Calculated properties

With r2SCAN, we obtain for Co2CrGa in Fm-3m a Ga 4p orbital occupancy per atom of 2.6 and a centre of gravity of the occupied Ga 4p states with respect to the Fermi energy of -3.72 eV.
Calculations on Li2Zr2N3 in R-3m with r²SCAN+rVV10 yield a net magnetic moment μ of 0.00 μB per atom.
Calculations on orthorhombic Ba2AlTiTe5 in Cmc2_1 with r²SCAN+rVV10 shifted to the HSE06 gap yield a long-wavelength index of refraction of 2.67, a high-frequency dielectric constant of 7.14, a RI at 589 nm of 2.89, a double refraction at long wavelengths of 0.116, an optical anisotropy Δn (589 nm) of 0.178 and a direct absorption edge (α = 1 μm⁻¹) of 1.72 eV.
Calculations on tetragonal HfMn2Pt9 in P4/mmm with r2SCAN yield a Hf 5d contribution to N(EF) in states per eV per Hf atom of 0.30, a Mn 3d contribution to N(EF) in states per eV per Mn atom of 0.23 and a Pt 5d contribution to N(EF) in states per eV per Pt atom of 0.76.
Calculations on AgTaO3/NaSbO3 on CaTiO3(001) with a dielectric-dependent hybrid + spin-orbit coupling yield a valence band lineup (AgTaO3 measured from NaSbO3) of 1.87 eV, a calculated bandgap of AgTaO3 of 2.93 eV and a calculated bandgap of NaSbO3 of 3.93 eV.
Calculations on rhombohedral Nb2Ru3Si2 in R3m with r2SCAN yield a max. thickness-shear k² of 0.5 %, a maximum e31,f of 0.77 C m⁻² and a maximum thin-film energy harvesting figure of merit of 1.2 GPa.
With PBEsol, we obtain for tetragonal MgRe2Al in P4mm a net magnetic moment μ of 0.00 μB per atom.
With r²SCAN+rVV10, we obtain for monoclinic ordered Ta0.25Nb0.75Se2 in Pm a mh* (∥ b) of 1.2 m₀, a hole effective mass at 3 degrees from the crystallographic a direction of 4.4 m₀ and an effective hole mass along a direction tilted 3° from the normal to the a–b plane of 18 m₀.
With r²SCAN+rVV10 with HSE06 band edges, we obtain for the scheelite ZrGeO4 (103)/C54 RuAl2 (111) heterojunction a valence band lineup (ZrGeO4 measured from RuAl2) of -4.14 eV and a conduction band lineup (ZrGeO4 measured from RuAl2) of 1.09 eV.
Calculations on SrRhGa2 in R-3m with r2SCAN yield a DOS at the Fermi level of 0.49 per eV per atom.
With PBEsol, we obtain for hexagonal Cd2MnS3 in P6_3mc (+3% biaxial strain in the (11-20) plane, other dimensions held) (remark: not the ground state) a lowest optical phonon frequency at Γ (imaginary shown as negative) of 27.46 cm⁻¹.
Calculations on Rb6NpO6 in R-3 with r²SCAN+U yield a Bader volume averaged over Rb sites of 26.6 Å³, a Bader volume averaged over Np sites of 14.4 Å³ and a Bader volume averaged over O sites of 17.0 Å³.
With HSE06, we obtain for a native Mg interstitial in MgSc2Se4 spinel (remark: further charges may be stable) a transition level ε(+/2+) measured from the VBM of 1.90 eV, a transition level ε(+/2+) measured down from the CBM of 0.13 eV, a transition level ε(0/+) measured from the VBM of 2.00 eV and a donor ionization energy (0/+) of 0.03 eV.
With r2SCAN, we obtain for monoclinic AcCuS2 in P2_1/c an average Bader charge of Cu of 0.40 e, an average Bader charge of Ac of 2.06 e and an average Bader charge of S of -1.23 e.
Calculations on Ga5N2P2As in C2221 with r2SCAN yield a calculated density of 5.123 g/cm3, an average distance from each atom to its closest neighbor of 2.186 Å, a lattice constant a of 5.165 Å, a lattice parameter b of 24.95 Å and a c-axis lattice parameter of 5.166 Å.
Calculations on Cd(BH4)2 in P42nm with r²SCAN shifted to the HSE06 gap yield a long-wavelength index of refraction of 1.70, a high-frequency dielectric constant of 2.90, a RI at 589 nm of 1.73, a double refraction at long wavelengths of 0.016, an optical anisotropy Δn (589 nm) of 0.018 and a Vd of 35.
Calculations on tetragonal HfZrNbPd in P4mm with r2SCAN yield an average Bader charge of Hf of 1.01 e, an average Bader charge of Zr of 1.05 e, an average Bader charge of Nb of -0.60 e and an average Bader charge of Pd of -1.46 e.
Calculations on orthorhombic BaLa2In2Se7 in Pbam with r²SCAN + spin-orbit coupling yield a r2SCAN band gap with spin-orbit coupling of 1.13 eV.
With r2SCAN, we obtain for monoclinic Y3AgZn3 in C2/m an average Bader charge of Y of 1.53 e, an average Bader charge of Ag of -1.04 e and an average Bader charge of Zn of -1.18 e.
With r²SCAN+D3(BJ)-ATM+SOC, we obtain for Ga incorporated on the In sublattice in cubic Zr6AgIn in Pm-3 (1 in 4) a density of states N(E) averaged over approximately EF ± 0.4 eV of 0.910 states/eV per atom.
With BEEF-vdW, we obtain for monoclinic Ca5(BO3)3F in Cm a lattice constant a of 8.217 Å, a lattice parameter b of 16.295 Å, a c-axis lattice parameter of 3.585 Å and a unit-cell angle β of 100.80 degrees. As measured, it has a = 8.129, b = 16.051, c = 3.539 Å (diffraction structure determination, on the paper's own axes).
Calculations on cubic CuFe3O6 in Ia-3 with r²SCAN+U yield a calculated density of 5.29 g/cm3 and an E_compound − E_competing phases of 68 meV per atom.
With r2SCAN, we obtain for monoclinic KNO2 in Cm a calculated Eg (direct) of 3.02 eV.
With DD-RSH-CAM, we obtain for a neutral vacancy on the N sublattice (site 1 of 4) in orthorhombic ordered Ga0.75Al0.25N in Fmm2 (32-atom cell) (remark: doubtful: the run may have ended in a false, metastable or unconverged electronic or spin state) a calculated widest band gap in the vicinity of the Fermi level of 2.455 eV, a calculated HOMO-LUMO gap of 0.000 eV, a net spin magnetisation per cell of 0.500 μ_B and a largest local magnetic moment (spin contribution) of 0.136 μ_B. When Ga0.75Al0.25N (alloy) is measured, the optical gap is 4.2 eV (film, nanostructure, 10 K, approximate absorption edge, waveguide layer in GaN quantum dot heterostructure, photoluminescence excitation).